U3O8 (#65), +1.5% (010) biaxial strain | DFT-PBEsol | cell volume per atom: 15 A^3/atom; vs experiment: unstrained U3O8 (C222): volume 15.08 Å³/atom (diffraction)
ScInS2 (#160), -1.2% (0001) biaxial strain | PET-OMAD-S (machine-learned potential) | cell volume per atom: 21 A^3/atom
Sr3CrAs3 (#64) | r²SCAN+rVV10 | cell volume per atom: 28 A^3/atom
Li2ZnTi3O8 (#198), +1.6% (001) biaxial strain | rigid-ion Morse (force field) | cell volume per atom: 11 A^3/atom